Crystal & Space group & System & Method & Result & experiment \\
\hline
Mn$_2$O$_3$(OH) & No. 46 & - & r2SCAN+U & magnetic moment per atom 0.0 μB/atom & - \\
GeMg$_4$Sn & P4/mmm & - & PW91 & computed electronic band gap 0.0 eV & - \\
AlSb & - & - & PBEsol & directional harmonic mean hole mass ⟨1/m$_h$*⟩⁻¹ 0.174 m₀; arithmetic mean of the Voigt and Reuss shear moduli 29.17 GPa; Hill-averaged Young's modulus 74.08 GPa; elastic stiffness coefficient c$_{11}$ 80.72 GPa; elastic stiffness coefficient c$_{12}$ 40.15 GPa & hole mass 0.4 m_e, shear modulus 31.9 GPa, Young's modulus 79.4 GPa (zincblende, isotropic polycrystal average), C11 89.4 GPa (ZnS type, single crystal, adiabatic), C12 44.3 GPa (cubic ZnS structure) \\
CaCu$_5$ & P6/mmm & - & r²SCAN & volume 15 Å^3/atom & - \\
EuLiO$_5$Zn$_3$ & R3m & - & PBEsol & ΔE(f → empty bands) in the Hubbard-I limit 7.2 eV & - \\
inverse Heusler Fe$_2$GeRu & - & - & r²SCAN & formation energy -0.1 eV per atom & - \\
Lu2FeIr3 & P63/mmc & - & r²SCAN & volume 17 Å^3/atom & - \\
AuPd$_2$Sn$_6$ & Immm & - & r²SCAN & shear modulus μ 16.6 GPa; E 46.8 GPa & - \\
GaP & - & +0.8% biaxial strain in the (001) plane & revTPSS & volume 21 Å^3/atom & unstrained GaP (F-43m): volume 20.24 Å³/atom (diffraction) \\
AsB$_4$P$_3$ & P3m1 & - & r²SCAN & shear modulus μ 164 GPa; E 367 GPa & - \\
EuFN$_3$ & P4/nmm & - & r²SCAN & density ρ 5.11 g/cm³; decomposition energy ΔE$_d$ (compound minus competing phases) 124 meV/atom; E$_{coh}$ per atom 4.84 eV per atom & - \\
AlH3 & R-3c & - & GW (G0W0 from PBE) & computed smallest direct gap 4.785 eV & optical gap 3.72 eV (powder, UV-vis diffuse reflectance absorption edge) \\
Mg$_2$MoO$_6$V & R3 & - & r²SCAN & density ρ 4.68 g/cm³; E$_{coh}$ per atom 5.65 eV per atom; D(E$_F$) 0.17 per eV per atom & - \\
BaCd & Pm-3m & - & PBEsol & density of states N(E) averaged over approximately E$_F$ ± 0.2 eV 0.707 states/eV per atom; mean magnitude of the group velocity on the Fermi surface 6.327 10⁵ m/s; unscreened plasma energy averaged over polarisation directions 4.667 eV; ρ × λ (directional average) 15.17 10⁻¹⁶ Ω m² & - \\
crystal of SnO grown at anion share 1 and a temperature of 520 °C, with lithium doping of 10^18.7 per cm³ & - & - & HSE (33% exact exchange) & acceptor ionization energy E$_A$ 0.0606 eV & - \\
LaIrCuGe2 & P4/nmm & - & PBE & density ρ 9.42 g/cm³; E$_{coh}$ per atom 5.17 eV per atom; D(E$_F$) 0.51 per eV per atom & - \\
AuO$_2$Y & P6$_3$/mmc & on the lattice of YAgO2 & PET-OMAD-S (machine-learned potential) & B$_0$ 120 GPa & - \\
Na2CdCl4 & Pbam & temperature: 300 & r2SCAN+rVV10 & κ$_L$ along the highest-κ direction at 300 K (r2SCAN, BTE) 1.47 W/m-K; smallest principal value of the lattice thermal conductivity tensor at 300 K from the Boltzmann transport equation with r²SCAN 0.93 W/m-K; κ$_L$ anisotropy (max/min) at 300 K from the r²SCAN phonon BTE 1.59; average lattice thermal conductivity κ$_L$ at 300 K without isotope scattering (Boltzmann transport equation, r2SCAN) 1.12 W/m-K; mean fractional phonon linewidth ⟨Γ/ω⟩ at T = 300 K from vdW-corrected r²SCAN 7.0 %; wave-like tunneling fraction of the lattice thermal conductivity at 300 K from r2SCAN with van der Waals corrections 26 % & - \\
AlGaP$_2$ & P-4m2 & - & PBEsol & elastic stiffness coefficient c$_{33}$ 130.7 GPa; elastic stiffness coefficient c$_{44}$ 62.79 GPa; Hill-averaged Poisson ratio 0.260; calculated Vickers hardness (empirical relation) 7.409 GPa; polycrystalline P-wave velocity 6.824 km/s; polycrystalline shear wave velocity 3.889 km/s & - \\
BiTa$_9$ & Pmmn & - & r2SCAN+rVV10 & formation energy 0.1 eV per atom & - \\
GeP & C2/m & nanosheet, 1 layer & PBE+D3(BJ) & cleavage energy E$_{cl}$ 0.5 J m⁻² & - \\
Br$_6$K$_2$Se & Fm-3m & -1% uniaxial strain along [111] & PBE+D3 & computed smallest direct gap 1.959 eV & - \\
AlSb, doped with 10^17.9 cm⁻³ Si, grown at 900 °C with anion share 0.5 & - & - & r2SCAN & base-10 logarithm of the hole concentration per cm³ 17.82; acceptor ionization energy E$_A$ 0.0297 eV; chemical-potential supersaturation -0.537 eV & - \\
hexagonal diamond Si & - & at 2 GPa & WC & directional harmonic mean hole mass ⟨1/m$_h$*⟩⁻¹ 0.268 m₀ & Si (Fd-3m) at ambient pressure: hole mass 0.52 m_e (density-of-states, heavy and light bands, split-off band excluded) \\